Calculated properties

rev-vdW-DF2 run on CoGa2O4 (Imma) finished: cell parameter a = 5.742 Å, cell parameter along the b axis = 5.986 Å, c-axis lattice parameter = 8.465 Å
r2SCAN meta-GGA run on rhombohedral Ti2GeN (R-3m, #166) finished: cell parameter a = 3.033 Å, c-axis lattice parameter = 19.51 Å, density = 5.846 g/cm^3, mean distance to the closest neighbouring atom = 2.250 Å
r2SCAN meta-GGA run on 2H-copper aluminum oxide (P63/mmc, #194), iron substitutional on copper (FeCu), 1/8 substitution finished: cell parameter a = 2.842 Å, c-axis lattice parameter = 11.33 Å, ⟨d⟩ from the doped site to its 2 NNs = 1.873 Å, per-atom volume change ΔV/V_0 = 0.164 %
r2SCAN meta-GGA run on orthorhombic Mg4La2AuAg (Amm2, #38), ordered, space group Amm2, 67% unlike pairs finished: cell parameter a = 8.158 Å, cell parameter along the b axis = 4.625 Å, c-axis lattice parameter = 10.56 Å, density = 5.665 g/cm^3, mean distance to the closest neighbouring atom = 2.858 Å
r2SCAN+rVV10 run on C14 zirconium dialuminide finished: cell parameter a = 5.274 Å, c-axis lattice parameter = 8.714 Å [observed: a = 5.282, c = 8.748 Å (Zn2Mg type)]
r2SCAN meta-GGA run on orthorhombic AgZn4 (Immm, #71) finished: cell parameter a = 3.010 Å, cell parameter along the b axis = 3.598 Å, c-axis lattice parameter = 13.71 Å, density = 8.265 g/cm^3, mean distance to the closest neighbouring atom = 2.676 Å, minimum interatomic distance = 2.658 Å
HSE06 hybrid DFT run on K4Cu2AsSb (Amm2), -2% uniaxial strain along [100] finished: cell parameter a = 6.050 Å, cell parameter along the b axis = 10.36 Å, c-axis lattice parameter = 7.830 Å, density = 3.249 g/cm^3, mean distance to the closest neighbouring atom = 2.908 Å, shortest Sb–neighbor distance in the first coordination shell = 2.528 Å
r2SCAN+rVV10 run on monoclinic TaMo3Se4Te4 (Cm, #8) finished: cell parameter a = 27.94 Å, cell parameter along the b axis = 3.456 Å, c-axis lattice parameter = 5.989 Å
HSE06 hybrid DFT run on monoclinic Ga6AlN2As5 (Cm, #8), uniaxially strained by -2.4% along [010] finished: cell parameter a = 12.45 Å, cell parameter along the b axis = 3.708 Å, c-axis lattice parameter = 11.37 Å, density = 5.393 g/cm^3, mean distance to the closest neighbouring atom = 2.215 Å, shortest Ga–neighbor distance in the first coordination shell = 2.014 Å
r2SCAN meta-GGA run on Cu7Ag2 (P-31m) finished: cell parameter a = 4.580 Å, c-axis lattice parameter = 6.365 Å, density = 9.486 g/cm^3, mean distance to the closest neighbouring atom = 2.538 Å, shortest Cu–neighbor distance in the first coordination shell = 2.486 Å, maximum distance from Cu to its first-shell neighbors = 2.679 Å
HSE06 hybrid DFT run on monoclinic Bi2TlS4Cl (C2/m, #12), external pressure of 1.5 GPa finished: cell parameter a = 12.57 Å, cell parameter along the b axis = 3.953 Å, c-axis lattice parameter = 8.415 Å, density = 6.941 g/cm^3, mean distance to the closest neighbouring atom = 2.689 Å, mean Tl-site bond distance (CN = 6) = 2.690 Å
r2SCAN+D3(BJ) run on monoclinic GaSeBr7 (Pc, #7), uniaxially strained by -1% along [100] finished: cell parameter a = 6.487 Å, cell parameter along the b axis = 6.474 Å, c-axis lattice parameter = 14.68 Å, density = 3.885 g/cm^3, mean distance to the closest neighbouring atom = 2.339 Å, shortest Br–neighbor distance in the first coordination shell = 2.327 Å [observed: GaSeBr7 (Pc): c = 14.316 Å (single crystal, 208 K, single-crystal X-ray diffraction, on the paper's own axes)]
r2SCAN meta-GGA run on monoclinic lithium triniobate (Cm, #8), magnesium substitutional on lithium (MgLi), 1/4 substitution finished: cell parameter a = 12.98 Å, cell parameter along the b axis = 3.842 Å, c-axis lattice parameter = 6.741 Å, ⟨d⟩ from the doped site to its 4 NNs = 2.040 Å, per-atom volume change ΔV/V_0 = 0.267 %
DFT (PBEsol) run on monoclinic Cr5Te4Se4 (C2/m, #12), bromine substitutional on tellurium (BrTe), 1/8 substitution finished: cell parameter a = 11.97 Å, cell parameter along the b axis = 7.470 Å, c-axis lattice parameter = 8.260 Å, ⟨d⟩ from the doped site to its 4 NNs = 2.675 Å, per-atom volume change ΔV/V_0 = 0.510 %
r2SCAN+rVV10 run on monoclinic cobalt(III) chloride (C2/m, #12) finished: cell parameter a = 5.713 Å, cell parameter along the b axis = 9.894 Å, c-axis lattice parameter = 5.891 Å, density = 3.463 g/cm^3, mean distance to the closest neighbouring atom = 2.236 Å, β (conventional cell) = 107.9 degrees
r2SCAN+rVV10 run on trigonal TiMoSe2Te2 (P3m1, #156), (0001) in-plane biaxial strain of +0.8% finished: cell parameter a = 3.546 Å, c-axis lattice parameter = 13.42 Å, density = 6.330 g/cm^3, mean distance to the closest neighbouring atom = 2.625 Å, shortest Se–neighbor distance in the first coordination shell = 2.539 Å, maximum distance from Se to its first-shell neighbors = 2.574 Å
DFT (PBEsol) run on tetragonal WMoPd4 (P4/mmm, #123) finished: cell parameter a = 2.735 Å, c-axis lattice parameter = 11.79 Å, density = 13.29 g/cm^3, mean distance to the closest neighbouring atom = 2.723 Å
r2SCAN meta-GGA run on monoclinic WAlO4 (C2/m, #12) finished: cell parameter a = 9.123 Å, cell parameter along the b axis = 5.730 Å, c-axis lattice parameter = 4.565 Å, density = 7.655 g/cm^3, mean distance to the closest neighbouring atom = 1.897 Å, β (conventional cell) = 92.31 degrees [observed: a = 9.069, b = 5.705, c = 4.541 Å (X-ray diffraction, on the paper's own axes), density = 7.69 g/cm³ (single crystal)]
r2SCAN meta-GGA run on orthorhombic InGaAl2Sb4 (Amm2, #38) finished: cell parameter a = 4.426 Å, cell parameter along the b axis = 8.865 Å, c-axis lattice parameter = 12.51 Å, density = 4.908 g/cm^3, mean distance to the closest neighbouring atom = 2.685 Å, mean separation ⟨d⟩ between aluminum and its 4 closest neighbors = 2.684 Å
vdW-DF-cx run on KV2O4(IO3)3 (Ima2) finished: cell parameter a = 13.809 Å, cell parameter along the b axis = 10.158 Å, c-axis lattice parameter = 7.843 Å [observed: a = 14.136, b = 10.201, c = 8.064 Å (293 K, diffraction, on the paper's own axes)]
r2SCAN meta-GGA run on trigonal TiV3C2P2 (P3m1, #156) finished: cell parameter a = 3.092 Å, c-axis lattice parameter = 10.99 Å, density = 5.234 g/cm^3, mean distance to the closest neighbouring atom = 2.166 Å, minimum interatomic distance = 2.071 Å
r2SCAN meta-GGA run on tetragonal Ta2Pb (I4/mmm, #139), (110) in-plane biaxial strain of -1.2% finished: cell parameter a = 3.571 Å, c-axis lattice parameter = 9.152 Å, density = 16.20 g/cm^3, mean distance to the closest neighbouring atom = 2.887 Å, shortest Pb–neighbor distance in the first coordination shell = 2.969 Å, maximum distance from Pb to its first-shell neighbors = 3.015 Å
HSE06+D3 run on orthorhombic TmAu3 (Pmmn, #59) finished: cell parameter a = 4.882 Å, cell parameter along the b axis = 5.949 Å, c-axis lattice parameter = 5.014 Å [observed: a = 5.068, b = 6.03, c = 4.93 Å (diffraction, on the paper's own axes)]
HSE06 hybrid DFT run on monoclinic Cu2HgSiSeS2Te (Cm, #8) finished: cell parameter a = 8.175 Å, cell parameter along the b axis = 8.068 Å, c-axis lattice parameter = 6.754 Å, density = 5.786 g/cm^3, mean distance to the closest neighbouring atom = 2.317 Å, β (conventional cell) = 126.2 degrees
r2SCAN meta-GGA run on rhombohedral VFe4AlSi2 (R3m, #160) finished: cell parameter a = 3.925 Å, c-axis lattice parameter = 38.58 Å, density = 6.921 g/cm^3, mean distance to the closest neighbouring atom = 2.356 Å, shortest Fe–neighbor distance in the first coordination shell = 2.316 Å, maximum distance from Fe to its first-shell neighbors = 2.842 Å
r2SCAN meta-GGA run on orthorhombic strontium hafnate (Cmcm, #63), sodium substitutional on strontium (NaSr) (4-fold site), 25% Na doping finished: cell parameter a = 8.121 Å, cell parameter along the b axis = 8.185 Å, c-axis lattice parameter = 8.174 Å, ⟨d⟩ from the doped site to its 4 NNs = 2.536 Å, per-atom volume change ΔV/V_0 = -0.702 %
PBE0 run on orthorhombic cesium lead bromide (Pnma, #62) finished: cell parameter a = 8.486 Å, cell parameter along the b axis = 11.831 Å, c-axis lattice parameter = 8.196 Å [observed: a = 5.874 Å (perovskite, on the paper's own axes)]
r2SCAN meta-GGA run on triclinic Mn2RhSe4 (P1, #1) finished: cell parameter a = 3.703 Å, cell parameter along the b axis = 6.423 Å, c-axis lattice parameter = 6.965 Å
r2SCAN meta-GGA run on monoclinic Hf3ZrC3N (Cm, #8), oxygen substitutional on nitrogen (ON) (next to 3 Hf and 3 Zr), 1/6 substitution finished: cell parameter a = 5.681 Å, cell parameter along the b axis = 3.280 Å, c-axis lattice parameter = 21.46 Å, ⟨d⟩ from the doped site to its 6 NNs = 2.398 Å, per-atom volume change ΔV/V_0 = 0.129 %
PBE+D3 run on InGaO3 II finished: cell parameter a = 3.346 Å, c-axis lattice parameter = 12.139 Å [observed: a = 3.31, c = 12.039 Å (diffraction)]
r2SCAN+rVV10 run on antifluorite lithium selenide finished: cell parameter a = 5.962 Å [observed: a = 6.017 Å (295 K)]
optB88-vdW run on monoclinic NbS2Cl2 (C2/m, #12) finished: cell parameter a = 6.284 Å, cell parameter along the b axis = 11.178 Å, c-axis lattice parameter = 6.682 Å, unit-cell angle β = 111.12 degrees [observed: a = 6.278, b = 11.091, c = 6.693 Å (crystal structure determination, on the paper's own axes)]